Computed values

DFT-r2SCAN predicts that CsBe2(BO3)F2 (R32) (at 300 K) has a v_median of heat carriers along the axis of smallest κ of 1.4 km s⁻¹ and a median lifetime of the phonons responsible for heat conduction along the hardest heat-flow direction of 6.9 ps. DFT-r2SCAN predicts that YFe2Ge2 (I4/mmm) has a root-mean-square displacement of Y along one axis at 0 K of 0.038 Å, a root-mean-square displacement of Fe along one axis at 0 K of 0.043 Å and a root-mean-square displacement of Ge along one axis at 0 K of 0.039 Å. r2SCAN with HSE06 band edges gives the Al vacancy in zinc-blende AlAs (growth conditions giving the lowest defect formation energy) a formation energy with the Fermi level at midgap of 2.96 eV. HSE06 + SOC predicts that defect chalcopyrite CdIn2Te4 (I-4) has a S_undoped(900 K) of -429 μV K⁻¹. DFT-r2SCAN gives Ca6PtAu5 (Cmmm) an average Bader volume per Ca atom of 13.5 Å3, an average Bader volume per Pt atom of 33.0 Å3 and an average Bader volume per Au atom of 32.3 Å3. DFT-r2SCAN predicts that ZrCuSiAs-type SmMnAsO (P4/nmm) has an epitaxial strain on iron (001) at the optimal symmetry-conserving lattice match of 0.7 %, a minimum matching area on Fe(001) within 2% lattice mismatch of 16 Å², a misfit strain for the best simple symmetry-preserving match to Fe(001) of 0.7 % and an epitaxial strain on Fe(001) (best simple match) of 0.7 %. r2SCAN+rVV10 with HSE06 band edges gives a vertical MgAl2S4/ZrS3 heterostructure of monolayers a conduction band step from the bottom layer to the top layer of 1.68 eV. HSE06 + SOC gives La4N2S3 (Pnnm) a 900 K intrinsic carrier concentration of 8.6e+14 cm^-3. r2SCAN+rVV10 gives InVTe2O8 (P2_1/c) a calculated electronic band gap of 3.08 eV. r2SCAN+rVV10 with HSE06 band edges gives the single-layer PtSe2/Re (10-10) interface (remark: the sheet didn't stay whole; this method failed a lab check: a barrier's change between two contacts, against spectra) an Ec − EF at the interface of 1.885 eV and an EF − Ev at the interface of -0.144 eV. r2SCAN+U gives CaZnCo2F8 (Cmmm) a largest sphere-integrated spin magnetic moment of 2.64 μ_B. optB86b-vdW gives KPt2S3 (R-3m) an atomic volume of 22.7 A^3/atom. As measured, it has a volume of 22.63 Å³/atom (diffraction). DFT-r2SCAN gives Ba2Sr3Ca4 (C2/m) a Vzz(Ba) of -2.32 ×10²¹ V/m², an EFG asymmetry parameter η at the Ba site of 0.03, a magnitude of the Ba quadrupole coupling constant of 13.3 MHz and a frequency of the uppermost Ba NQR line of 6.63 MHz. DFT-HSE06 gives NaCaSbO4 (Pnma) a calculated electronic band gap of 4.05 eV. DFT-HSE06 gives Cu3InTe4 (P-4m2) a calculated electronic band gap of 0.00 eV. DFT-r2SCAN gives ThNiSnH2 (P6_3/mmc) a first-neighbor distance r(Ni–H) of 1.60 Å, a first-neighbor distance r(Ni–Sn) of 2.53 Å and a first-neighbor distance r(Th–H) of 2.58 Å. r2SCAN + SOC gives conduction electrons in CaZnSn (P6_3/mmc) (remark: The undoped crystal's own electrons and holes change the coefficient by 10 μV/K or more up to 10²¹ per cm³ at 300 K, up to 10²¹ at 600 K and up to 10²¹ at 900 K, and the second set's often at heavier doping and lower temperature too. Those values hang on the overlap, and on giving electrons and holes the same relaxation time. r2SCAN can close a real gap. HSE06 gives these bands no gap) a Seebeck coefficient S at T = 600 K and doping concentration 1e+18 cm⁻³ of -52 μV K⁻¹, a Seebeck coefficient S at T = 600 K and doping concentration 1e+19 cm⁻³ of -53 μV K⁻¹, a Seebeck coefficient S at T = 600 K and doping concentration 1e+20 cm⁻³ of -61 μV K⁻¹ and a Seebeck coefficient S at T = 600 K and doping concentration 1e+21 cm⁻³ of -77 μV K⁻¹. DFT-r2SCAN gives MgNi3S4 (P-43m) (sheared by +3% between the [001] and [110] axes) a calculated electronic band gap of 0.00 eV. DFT-r2SCAN gives Ca5Si4 (C2/m) a single-crystal elastic constant C46 of 1.9 GPa. r2SCAN shifted to the HSE06 gap gives SrCaW2O8 (I-4m2) a n⊥c (λ = 589 nm) of 1.83 and a real part of the refractive index for E ∥ c at 589 nm of 1.92. PBEsol+DMFT gives ZrCo2In (Immm) a largest paramagnetic-state d-shell local moment at long times of 0.523 μ_B, a largest unscreened (instantaneous) d-shell local moment of 1.484 μ_B and a mass enhancement factor of 2.090. DFT-r2SCAN predicts that tetragonal BaPbO3 (remark: doubtful: the gap is so narrow that the bands may be crossed or inverted) has a calculated electronic band gap of 0.13 eV. DFT-r2SCAN predicts that Ca3MgSn2 (Ibam) has a vibrational free energy at 50 K of 24 meV per atom, a vibrational free energy at 100 K of 19 meV per atom, a vibrational free energy at 200 K of -4 meV per atom, a vibrational free energy at 298 K of -39 meV per atom, a vibrational free energy at 600 K of -189 meV per atom and a vibrational free energy at 1000 K of -447 meV per atom. PET-MAD-S 1.6 (machine-learned potential) predicts that KBrCl2 (R-3m) has a formation energy per atom of -1.23 eV per atom. DFT-r2SCAN predicts that K2Cu3P4O12F4 (P2_1/c) has a mean force-constant self-term for K of 36 N/m, a mean force-constant self-term for Cu of 188 N/m, a mean force-constant self-term for P of 1020 N/m, a mean force-constant self-term for O of 357 N/m and a mean force-constant self-term for F of 219 N/m. PBEsol+DMFT predicts that FePt4Ni4 (I4/mmm) has a largest paramagnetic-state d-shell local moment at long times of 2.742 μ_B and a largest unscreened (instantaneous) d-shell local moment of 2.926 μ_B. OFR2 predicts that MnFeCo2 (Pmm2) has an atomic volume of 10.5 A^3/atom. DFT-HSE06 predicts that CdIn2GeAs4 (I-42m) (at the lattice parameters of CdIn2SiAs4) has a calculated direct band gap of 0.569 eV. r2SCAN+rVV10 gives Rb3TlO2 (Pmmn) a K0 of 18 GPa. DFT-HSE06 predicts that LaPtGe (P6_3/mmc) (remark: doubtful: it includes the strain energy of another functional's geometry) has a formation energy per atom of -1.20 eV per atom. DFT-r2SCAN predicts that CsV2SbO8 (P2_1/c) has a single-crystal elastic constant C46 of -1.2 GPa. r2SCAN+U gives Sr2NiMoO6 (Fm-3m) an average Bader volume per Sr atom of 15.9 Å3, an average Bader volume per Ni atom of 8.2 Å3, an average Bader volume per Mo atom of 8.1 Å3 and an average Bader volume per O atom of 12.4 Å3.